formula, symmetry, case, theory, driving force to decompose in water at pH 7 and 1.23 V [eV per atom], share of its atoms other than O and H that dissolve or leave as gas at pH 7 and 1.23 V [%], "volume of the solids with oxygen that it turns into at pH 7 and 1.23 V, over its own"
YBiAl2O6, P21/m, pH: 7, "a Pourbaix diagram (r2SCAN, with tabulated energies of ions and oxides)", 0.08, 25, 0.9
CsTaF6, R-3m, pH: 7, "a Pourbaix diagram (r2SCAN, with tabulated energies of ions and oxides)", 0.35, 88, 0.3